Calculations on rhombohedral LaAlO₃ (R3̄c, no. 167) with PET-OMat-S (machine-learned potential) yield a mean lattice thermal conductivity at 300 K of 7.090 W/(m K), a lattice thermal conductivity across the c axis at 300 K of 6.667 W/(m K), a lattice thermal conductivity along the c axis at 300 K of 7.936 W/(m K) and a mean lattice thermal conductivity at 300 K with a single isotope of each element of 7.096 W/(m K). When LaAlO3 (R-3c) is measured, the thermal conductivity is 11.5 W/(m K) (295 K, dc heated bar), the thermal conductivity is 9 W/(m K) (295 K) and the thermal conductivity is 0.32 W/(cm K) (single crystal, substrate at superconducting YBCO bolometer operating temperature).
Calculations on the magnesium zinc arsenide Mg₂ZnAs₂ (P3m1, no. 156) (-1.5% isotropic strain within the (0001) plane) with PET-MAD-S 1.6 (machine-learned potential) yield a mean lattice thermal conductivity at 300 K of 1.929 W/(m K), a lattice thermal conductivity across the c axis at 300 K of 2.331 W/(m K), a lattice thermal conductivity along the c axis at 300 K of 1.125 W/(m K) and a mean lattice thermal conductivity at 300 K with a single isotope of each element of 1.948 W/(m K).
With r2SCAN+rVV10, we obtain for r-BN (+1.5% [112̄0] uniaxial strain) (remark: doubtful) a mean lattice thermal conductivity at 300 K of 312.8 W/(m K), a lattice thermal conductivity across the c axis at 300 K of 463.4 W/(m K), a lattice thermal conductivity along the c axis at 300 K of 11.54 W/(m K) and a mean lattice thermal conductivity at 300 K with a single isotope of each element of 369.7 W/(m K). In experiments on unstrained BN (hexagonal (α-BN), P63/mmc), the thermal conductivity is 2.9 W/(m K) (along c). In experiments on unstrained BN (hexagonal, P63/mmc), the thermal conductivity is 400 W/(m K) (in the basal plane). In experiments on unstrained BN (zinc blende, F-43m), the thermal conductivity is 7.4 W/(cm K) (300 K, highest experimentally achieved).
With PET-OMat-S (machine-learned potential), we obtain for the tin silicide SnSi₂ (I4₁/amd, no. 141) a mean lattice thermal conductivity at 300 K of 36.16 W/(m K), a lattice thermal conductivity across the c axis at 300 K of 42.07 W/(m K), a lattice thermal conductivity along the c axis at 300 K of 24.34 W/(m K) and a mean lattice thermal conductivity at 300 K with a single isotope of each element of 40.99 W/(m K).